DFT results

Q: What does AM05 give for Sn<sub>3</sub>Si<sub>4</sub>Ge<sub>7</sub> (R3m, no. 160) (R3m order with 29% unlike pairs)?
A: The mean atomic volume is 24.8 Å^3/atom.

Task: estimate the r2SCAN+rVV10 result for KZnF<sub>3</sub>(100)/WS<sub>2</sub>(0001).
Answer: work of separation (WoS) 0.442 J/m2, shortest nearest-neighbour distance across the interface 2.74 Å and interfacial dipole 0.292 eV

Q: What does r2SCAN+rVV10 give for C<sub>13</sub>H<sub>11</sub>NO<sub>4</sub> (P-1, no. 2)?
A: The m<sub>e</sub>* at 2° from a is 3.0 mₑ and the m<sub>e</sub>* at 21° from the (010) plane normal is 39 mₑ.

Task: estimate the r2SCAN+rVV10 result for Ba6N2Te3 (R-3c).
Answer: conduction-band density-of-states effective mass 2.6 mₑ, conduction band effective density of states N<sub>c</sub> at 300 K 1e+20 cm^-3, E<sub>CB2</sub> − E<sub>CB1</sub> 0.00 eV, valence-band hole effective mass 1.9 mₑ, DOS effective mass m*<sub>DOS</sub> (holes) 2.7 mₑ and effective valence band density of states (300 K) 1.1e+20 cm^-3

Q: What does r2SCAN+rVV10 give for a neutral missing Al atom in chalcopyrite InAlAs<sub>2</sub> (Al-rich)?
A: The formation energy without structural relaxation is 4.62 eV.

Q: What does r2SCAN give for Ba2IrPtSn4 (Amm2)?
A: The unscreened plasma energy of the conduction electrons is 4.07 eV, the minimum unscreened plasma energy over polarizations is 3.10 eV, the lowest plasmon energy is 11.90 eV, the solar absorptance α<sub>s</sub> (opaque) is 50 %, the luminous transmittance T<sub>lum</sub> for a 10 nm thin film is 36 % and the width of the hyperbolic region is 0.00 eV.

Q: What does r2SCAN give for Zr<sub>3</sub>TiZn<sub>8</sub> (R3m, no. 160)?
A: The elastic constant C<sub>11</sub> is 212 GPa, the elastic constant C<sub>12</sub> is 67.4 GPa, the elastic constant C<sub>13</sub> is 64.2 GPa, the elastic constant C<sub>33</sub> is 214 GPa, the elastic constant C<sub>44</sub> is 71.0 GPa and the elastic constant C<sub>14</sub> is -2.8 GPa.

Task: estimate the r2SCAN result for Mg4HfNb3N8 (R-3m).
Answer: CIE L* 49, CIELAB a* -5, CIELAB b* (+ yellow, − blue) -23 and colour coordinate C* (CIELAB) 24

Task: estimate the PBE0 result for zinc-blende InAs (F-43m, no. 216).
Answer: rigidity modulus μ of the isotropic aggregate 30.7 GPa, isotropic Young's modulus 78.6 GPa, effective isotropic Poisson ratio 0.280, c<sub>11</sub> 87.1 GPa, c<sub>12</sub> 45.9 GPa and c<sub>13</sub> 45.9 GPa
In experiments on it, the shear modulus is 28 GPa, the Young's modulus is 74 GPa, the Poisson's ratio is 0.3, the C11 is 83.3 GPa and the C12 is 45.26 GPa (zincblende, 298 K, n-type, ultrasound).

Q: What does r2SCAN, quasi-harmonic to first order give for Co (Fm-3m)?
A: The α<sub>V</sub>/3 at 300 K (r2SCAN) is 8.54 10⁻⁶/K, the average linear thermal expansion coefficient from 300 to 1000 K calculated with r2SCAN is 9.0 10⁻⁶/K, the thermodynamic Gruneisen parameter γ<sub>th</sub> at T = 300 K from the r2SCAN meta-GGA is 1.47 and the α<sub>V</sub> B<sub>T</sub> (300 K, r²SCAN) is 5.24 MPa/K.
In experiments on Co (Fm-3m), the linear thermal expansion coefficient is 12.3 10⁻⁶/K (β (fcc), polycrystal, 293 K, β-phase retained at room temperature). In experiments on Co (P63/mmc), the Grüneisen parameter is 1.87 (derived from expansion, compressibility and heat capacity).

Task: estimate the r2SCAN+rVV10 with HSE06 band edges result for Fm-3m Ag(100) on Pnma BaCeO3(010) (remark: this method failed a lab check: a barrier's change between two metals on one substrate).
Answer: n-SBH 1.47 eV and p-SBH 2.43 eV

Q: What does r2SCAN+U give for the Nb 3d5/2 photoelectron line of TiNb<sub>3</sub>O<sub>6</sub> (R-3, no. 148)?
A: The binding energy below the valence band edge is 204.22 eV.